First-principles data

According to r2SCAN+rVV10, Ga3AsSe3 (Cm, no. 8) has a molar heat capacity at constant volume at 50 K of 56.0 J/(mol K), a molar heat capacity at constant volume at 100 K of 109.9 J/(mol K), a molar heat capacity at constant volume at 200 K of 151.9 J/(mol K), a molar heat capacity at constant volume at 298 K of 163.8 J/(mol K), a molar heat capacity at constant volume at 600 K of 171.5 J/(mol K) and a molar heat capacity at constant volume at 1000 K of 173.6 J/(mol K).
At the r2SCAN meta-GGA level, Ti2Ge3Si (Pmma) shows a molar heat capacity at constant volume at 50 K of 23.4 J/(mol K), a molar heat capacity at constant volume at 100 K of 74.4 J/(mol K), a molar heat capacity at constant volume at 200 K of 121.8 J/(mol K), a molar heat capacity at constant volume at 298 K of 136.2 J/(mol K), a molar heat capacity at constant volume at 600 K of 146.4 J/(mol K) and a molar heat capacity at constant volume at 1000 K of 148.2 J/(mol K).
According to r2SCAN meta-GGA, intermetallic PaSc3Tc3 (R3m, no. 160) has an energy above the ground-state hull of 0.0 meV per atom, an energy of cohesion of 5.67 eV atom⁻¹, a total DOS at the Fermi energy of 0.87 per eV per atom, an unrenormalized Sommerfeld coefficient γ0 of 14.28 mJ/(mol K²), a theoretical density of 8.15 g cm⁻³ and an energy of formation including the spin-orbit interaction of -0.343 eV atom⁻¹.
According to r2SCAN meta-GGA, alpha-cristobalite SiO2 (P41212, no. 92) has a 50 K vibrational entropy of 3.9 J/(mol K), a 100 K vibrational entropy of 11.1 J/(mol K), a 200 K vibrational entropy of 27.6 J/(mol K), a 298 K vibrational entropy of 42.9 J/(mol K), a 600 K vibrational entropy of 80.4 J/(mol K) and a 1000 K vibrational entropy of 114.3 J/(mol K). Experimentally, SiO2 (P41212) has a standard entropy of 43.4 J/(mol K) (α-cristobalite, 298 K).
At the PBEsol+DMFT level, Mn2P (manganese phosphide) (I4/mcm, no. 140) shows a γ of 14.793 mJ/(mol K²). Measurements on Mn2P (P-62m) find a Sommerfeld coefficient of 23.7 mJ/(mol K²) (by adiabatic calorimetry).
At the r2SCAN+rVV10 level, CrNb3Te6 (chromium niobium telluride) (P6322, no. 182) shows an energy above the ground-state hull of 13 meV per atom, an energy of cohesion of 4.44 eV atom⁻¹, a total DOS at the Fermi energy of 0.37 per eV per atom, an unrenormalized Sommerfeld coefficient γ0 of 8.6 mJ/(mol K²), a theoretical density of 7.35 g cm⁻³ and an energy of formation including the spin-orbit interaction of -0.524 eV atom⁻¹.
At the PBEsol+DMFT level, the (101) surface of Ba2Cu3BiO6 (P4/mmm) (3.7 Å film) (remark: doubtful: the run may have ended in a false, metastable or unconverged electronic or spin state) shows a γ of 68.48 mJ/(mol K²).
According to PBEsol+DMFT, CaRuCuSi2 (calcium ruthenium copper silicide) (I-4m2, no. 119) has a γ of 6.625 mJ/(mol K²).
At the r2SCAN meta-GGA level, InCa4GeN2 (Amm2, no. 38) shows an energy above the ground-state hull of 60 meV per atom, an energy of cohesion of 3.84 eV atom⁻¹, a total DOS at the Fermi energy of 0.21 per eV per atom, an unrenormalized Sommerfeld coefficient γ0 of 4.00 mJ/(mol K²) and a theoretical density of 3.77 g cm⁻³.
According to r2SCAN meta-GGA, La4RuCu (C2/c) has an energy above the ground-state hull of 82 meV per atom, an energy of cohesion of 4.48 eV atom⁻¹, a total DOS at the Fermi energy of 1.05 per eV per atom, an unrenormalized Sommerfeld coefficient γ0 of 14.76 mJ/(mol K²) and a theoretical density of 6.53 g cm⁻³.
According to PBEsol+DMFT, NiAgIn2 (Imm2) has a γ of 4.952 mJ/(mol K²).
At the r2SCAN meta-GGA level, intermetallic Tb4Co3Ga16 (P4/mmm, no. 123) shows an energy above the ground-state hull of 0.0 meV per atom, a total DOS at the Fermi energy of 0.16 per eV per atom, an unrenormalized Sommerfeld coefficient γ0 of 9.0 mJ/(mol K²) and a theoretical density of 8.13 g cm⁻³.